First-principles data

[SevenNet-l3i5 (machine-learned potential)] Tl2CdPbBr6 (R3, No. 146): lowest zone-center optical phonon frequency (negative if imaginary) = 27.15 1/cm
[PET-OMat-S (machine-learned potential)] Ge4Si3C (Pm, No. 6), -1.2% biaxial strain in the (100) plane: lowest zone-center optical phonon frequency (negative if imaginary) = 31.74 1/cm
[HSE06] TaSnSe2 (P-6m2, No. 187), -0.75% uniaxial strain along [1-100]: lowest zone-center optical phonon frequency (negative if imaginary) = 32.12 1/cm
[r2SCAN] SrPdH6 (R-3m, No. 166), -2.25% uniaxial strain along [0001], other dimensions held: lowest zone-center optical phonon frequency (negative if imaginary) = 92.69 1/cm, average ε∞ = 4.976, n_avg (long-wavelength limit, mean over directions) = 2.231, ne − no = 0.057
[SOGGA] polonium dioxide (Fm-3m, No. 225): lowest zone-center optical phonon frequency (negative if imaginary) = 140.2 1/cm
[PET-OMat-S (machine-learned potential)] TaPt2Al3 (P4/mmm, No. 123): lowest zone-center optical phonon frequency (negative if imaginary) = 50.90 1/cm
[LDA] scandium monosulfide (P63/mmc, No. 194): lowest zone-center optical phonon frequency (negative if imaginary) = 218.4 1/cm
[PBEsol] alpha-tantalum hemicarbide, +3.6% shear strain between [11-20] and [1-100]: lowest zone-center optical phonon frequency (negative if imaginary) = 120.0 1/cm
[HISS] V2W (I4/mmm, No. 139): lowest zone-center optical phonon frequency (negative if imaginary) = 192.3 1/cm
[r²SCAN+D4] C4H6O2Te2 (P-1): lowest zone-center optical phonon frequency (negative if imaginary) = 36.68 1/cm, average ε∞ = 4.098, n_avg (long-wavelength limit, mean over directions) = 2.024
[PET-OMAD-S (machine-learned potential)] Sn3Si7 (I-4m2, No. 119), at 1 GPa: lowest zone-center optical phonon frequency (negative if imaginary) = 14.75 1/cm
[PBEsol] TiY3N4 (Pm, No. 6): lowest zone-center optical phonon frequency (negative if imaginary) = 87.30 1/cm
[r2SCAN] Y2CuAgSn (Amm2, No. 38), at 6 GPa: lowest zone-center optical phonon frequency (negative if imaginary) = 82.78 1/cm
[PET-MAD-S 1.6 (machine-learned potential)] RbCsS (F-43m, No. 216): lowest zone-center optical phonon frequency (negative if imaginary) = 68.98 1/cm
[PET-MAD-S 1.6 (machine-learned potential)] NbRhCu4 (F-43m, No. 216), at 9 GPa: lowest zone-center optical phonon frequency (negative if imaginary) = 119.2 1/cm
[HSE06] Ba3Mg3In2Ga (P-62m, No. 189): lowest zone-center optical phonon frequency (negative if imaginary) = 51.56 1/cm
[r2SCAN] Al3NAs2 (I-4m2, No. 119), at 12 GPa: lowest zone-center optical phonon frequency (negative if imaginary) = 76.24 1/cm, orientation-averaged phonon thermal conductivity at 300 K = 22.15 W/(m·K), in-plane (⊥ c) lattice thermal conductivity at 300 K = 28.08 W/(m·K), average lattice thermal conductivity of the isotopically pure crystal at 300 K = 22.15 W/(m·K)
[r²SCAN+D3(BJ)] SnPtS2TeSe (C2/m, No. 12): lowest zone-center optical phonon frequency (negative if imaginary) = 69.28 1/cm
[PBEsol] RbLiCdSe2 (I-4m2, No. 119): lowest zone-center optical phonon frequency (negative if imaginary) = 52.84 1/cm, average ε∞ = 5.330, n_avg (long-wavelength limit, mean over directions) = 2.309
[PBEsol] AlO (Imm2), on the lattice of GaO: lowest zone-center optical phonon frequency (negative if imaginary) = 192.6 1/cm
[PBEsol] O3-sodium cobalt oxide, -1% biaxial strain in the (0001) plane: lowest zone-center optical phonon frequency (negative if imaginary) = 199.2 1/cm, orientation-averaged phonon thermal conductivity at 300 K = 38.39 W/(m·K), in-plane (⊥ c) lattice thermal conductivity at 300 K = 50.65 W/(m·K), κL along the c axis at 300 K = 13.87 W/(m·K), average lattice thermal conductivity of the isotopically pure crystal at 300 K = 38.41 W/(m·K); vs expt.: unstrained NaCoO2 (R-3m): thermal conductivity 37 W/(m K) (in the basal plane, 300 K)
[SevenNet-l3i5 (machine-learned potential)] Cr3AlN2 (P63/mmc, No. 194): lowest zone-center optical phonon frequency (negative if imaginary) = -223.0 1/cm
[PET-MAD-S 1.6 (machine-learned potential)] CdAgZn (P-6m2): lowest zone-center optical phonon frequency (negative if imaginary) = 23.35 1/cm
[HISS] Ti2Ni (I4/mmm, No. 139): lowest zone-center optical phonon frequency (negative if imaginary) = 170.2 1/cm
[PBEsol] LaPtGe3 (I4mm, No. 107), +3% uniaxial strain along [001]: lowest zone-center optical phonon frequency (negative if imaginary) = 76.63 1/cm
[PBEsol] Cd2SnPbGe2P2As2 (P1, No. 1): lowest zone-center optical phonon frequency (negative if imaginary) = 30.60 1/cm
[PBEsol] dimanganese arsenide (P4/nmm, No. 129): lowest zone-center optical phonon frequency (negative if imaginary) = 68.25 1/cm
[PET-OMAD-S (machine-learned potential)] Zr2AgAl (P4/mmm, No. 123), +0.5% uniaxial strain along [110]: lowest zone-center optical phonon frequency (negative if imaginary) = 102.5 1/cm
[PET-OMat-S (machine-learned potential)] CaFeMnGe2 (I-4m2, No. 119): lowest zone-center optical phonon frequency (negative if imaginary) = 107.2 1/cm
[PBEsol] Al4AsS3 (I4/mmm, No. 139), +2.4% uniaxial strain along [001]: lowest zone-center optical phonon frequency (negative if imaginary) = 31.68 1/cm
[r2SCAN] NaLiCdO2 (C2/m), +2.25% biaxial strain in the (001) plane, other dimensions held: lowest zone-center optical phonon frequency (negative if imaginary) = 51.68 1/cm
[r2SCAN] TaWGeSi3 (P4mm, No. 99), -1.6% biaxial strain in the (100) plane: lowest zone-center optical phonon frequency (negative if imaginary) = 141.2 1/cm